First-principles data

With HSE06, we obtain for tetragonal CaHI [P4/nmm] a calculated band gap of 4.12 eV. With WC, we obtain for B2 ZrRu [Pm-3m] (-1.5% biaxial strain in the (001) plane) a calculated band gap of 0.00 eV. With HSE06, we obtain for monoclinic KCuHfSe3 [P2_1/m] a calculated band gap of 1.08 eV. When KCuHfSe3 (P21/m) is measured, the band gap is 1.3 eV (powder, diffuse reflectance). With PBE, we obtain for orthorhombic Pu3B2 [Amm2] a calculated band gap of 0.00 eV.